Simulation summary

crystal, space group, case, method, remark, result, experiment
Cs₂AgYF₆, "Fm-3m, No. 225", -, HSE06 hybrid DFT, -, calculated band gap 5.4 eV, -
Zr₂P₃S, "P4mm, No. 99", -, r2SCAN meta-GGA, -, net magnetization 0.0 Bohr magnetons per atom, -
CsAu, "Pm-3m, No. 221", carriers: holes, "full matrix elements in PBEsol, on HSE06's bands", -, mobility of holes computed using the full matrix elements 290 cm²/Vs, -
ZrSb, "Cmcm, No. 63", -, r2SCAN meta-GGA, -, density 7.44 g/cm^3; energy relative to the most stable decomposition products -47 meV/atom; cohesive energy Ec 4.93 eV atom⁻¹; density of states at the Fermi energy 0.63 per eV per atom, -
Si3C, R3m, -1% uniaxial strain along [0001], PET-OMAD-S (machine-learned potential), -, lowest zone-center optical phonon frequency (negative if imaginary) 146.4 1/cm, -
half-Heusler TiNiSb, -, -, r2SCAN meta-GGA, -, density 7.34 g/cm^3; energy relative to the most stable decomposition products 52 meV/atom; cohesive energy Ec 4.52 eV atom⁻¹; density of states at the Fermi energy 0.74 per eV per atom, -
Nb, Im-3m, -0.75% biaxial strain in the (001) plane, DFT-LDA, -, mean atomic volume 17 Å3/atom, unstrained Nb (Im-3m): volume = 17.98 Å³/atom (diffraction)
SnSe, "P6₃mc, No. 186", -, r2SCAN meta-GGA, -, calculated minimum direct band gap 1.20 eV, "SnSe (orthorhombic layered, Pnma): smallest direct gap = 1.06 eV (single crystal, 300 K, spectroscopic ellipsometry)"
GeSb₂Se₄, "R3m, No. 160", "isolated sheet, 2 layers", rev-vdW-DF2, -, cleavage energy Ecl 0.4 J/m^2, -
B2 LuMg, "Pm-3m, No. 221", -, PBEsol with the coupling to phonons, -, electronic specific heat coefficient γ 7.71 mJ/(mol K²), -
CdZnO₂, "R3m, No. 160", at 8 GPa, DFT-LDA, -, lowest zone-center optical phonon frequency (negative if imaginary) 39.43 1/cm, -
La₄Sb₃, "I-43d, No. 220", "neutral antimony vacancy (V_Sb), 28-atom cell", PBE+D4, -, density of electronic states g(E) within roughly 0.4 eV on either side of the Fermi level 0.977 states/eV per atom, -
CuBS2, Pna21, -, r2SCAN meta-GGA, -, density 4.07 g/cm^3; cohesive energy Ec 4.44 eV atom⁻¹, -
KLiTe, "P4/nmm, No. 129", -, DFT-LDA, -, lowest zone-center optical phonon frequency (negative if imaginary) 70.01 1/cm, -
Bi₂Sb₂Se₃Te₃, "Cm, No. 8", "isolated sheet, 2 layers", PBE+D3(BJ), -, cleavage energy Ecl 0.4 J/m^2, -
Nd₆Mn₄P₄O₇, "P-4m2, No. 115", -, r2SCAN meta-GGA, 4f moments left out, net magnetization 0.0 Bohr magnetons per atom, -
BeCrO₄, "I-4, No. 82", -, r2SCAN meta-GGA, -, density 2.34 g/cm^3; energy relative to the most stable decomposition products -22 meV/atom; cohesive energy Ec 5.22 eV atom⁻¹, -
NaPbSb, "P6₃mc, No. 186", temperature: 300, "PET-OMAD, anharmonic (SCPH), at 300 K (on a structure that the potential relaxed and DFT didn't)", -, volume at 300 K from SCPH with a machine-learned potential 32.52 Å3/atom, -
double perovskite Cs₂NaYBr₆, -, -, G0W0 with spin-orbit coupling, -, calculated band gap 7.1 eV, -
TaC, "P-62m, No. 189", -, r2SCAN meta-GGA, -, formation enthalpy -0.2 eV atom⁻¹, "TaC (rock-salt, Fm-3m): formation enthalpy = -144.8 kJ/mol (298 K)"
LuBi₂AuO₄, "P4/mmm, No. 123", -, HSE06 hybrid DFT, -, calculated band gap 0.9 eV, -
Ca₂ZnN₂, "I4/mmm, No. 139", -, DFT-LDA, -, hole effective mass mh* harmonically averaged over directions 0.766 m_0, -
Co₂ZnGeSi, "P3m1, No. 156", -, r2SCAN meta-GGA, -, density 7.46 g/cm^3; energy relative to the most stable decomposition products 119 meV/atom; cohesive energy Ec 4.02 eV atom⁻¹; density of states at the Fermi energy 0.52 per eV per atom, -
Na₄BaBi₂Te, "P4/mmm, No. 123", -, r2SCAN+rVV10, -, ν_NQR of the highest-frequency ²⁰⁹Bi line 172.7 MHz, -